Experiments find that Zn7(OH)3(VO4)3SO4 (P63mc, 66 atoms per cell) has a unit cell volume of 731.2 Å³.
Experiments find that PbTe (rocksalt, Fm-3m, 8 atoms per cell, single crystal, 250 K, single-crystal x-ray diffraction) has a unit cell volume of 268.9 Å³.
Experiments find that ZnAl2S4 (α, spinel, Fd-3m, Z = 8) has a unit cell volume of 996.4 Å³.
Experiments find that Bi2MoO6 (Pca21, Z = 4, diffraction) has a unit cell volume of 490.2 Å³.